Calculated properties

crystal  space group  case  measured  method  result
orthorhombic Ga2AlAsSb2(1 0 0) surface  Imm2, #44  slab thickness = 8.6 Å  -  HSE06@PBE  surface ionization energy 4.99 eV
Li2HfVO4  P-1  -  -  r²SCAN  density 6.64 g/cm³; energy above competing phases 21 meV/atom; cohesive energy 6.01 eV/atom
Cu2CoRhO4  C2/m  -  -  PBEsol  density 6.92 g/cm³
tetragonal LaTeCl  P4/nmm, #129  -  -  HSE06+D3  volume 27.1 Å³/atom
rhombohedral LiMgAlH6  R3, #146  -  -  r²SCAN  volume 9.3 Å³/atom
orthorhombic LaYO3  Pnma  -  -  HSE06  formation energy -3.59 eV/atom
orthorhombic CaLaSi2  Amm2, #38  -  -  r²SCAN  volume 24.7 Å³/atom
hexagonal ordered Ge0.5Si0.5  P6_3mc, #186  -  -  r²SCAN+rVV10  electron effective mass 0.30 m_e
monoclinic indium tantalate  -  -  -  r²SCAN  density 8.23 g/cm³; energy above competing phases -58 meV/atom; cohesive energy 6.25 eV/atom
α-tin  -  under 6 GPa  Sn (Fd-3m) at ambient pressure: volume = 34.19 Å³/atom (diffraction)  r²SCAN  volume 31.8 Å³/atom
tetragonal Ir5Zn2GeB2  P4/mbm, #127  -  -  r²SCAN  density 15.52 g/cm³; energy above competing phases 36 meV/atom; cohesive energy 5.76 eV/atom; states at Fermi level 0.12 per eV per atom
orthorhombic Ni5Al3  Cmmm, #65  -  -  r²SCAN  volume 11.3 Å³/atom
tetragonal TiSiC2  P-4m2, #115  (110)-plane biaxial strain: -1.6%  -  PBEsol on HSE06 bands+SOC  hole mobility at 300 K (in the strained plane, on average) 150.3 cm²/(V s)
hexagonal LaBeSi  P-6m2, #187  -  -  r²SCAN  largest atomic moment 0.21 μB; magnetisation 0.14 T; size of the spin polarisation at Fermi level 29 %; lead of parallel spins over the best other order 66 meV per magnetic atom
B1 hafnium nitride  -  -  volume = 11.53 Å³/atom (diffraction)  MACE-MPA-0 (machine-learned potential)  volume 11.6 Å³/atom
tetragonal tungsten trioxide  P4/nmm, #129  -  volume = 13.83 Å³/atom (diffraction)  rev-vdW-DF2  volume 13.9 Å³/atom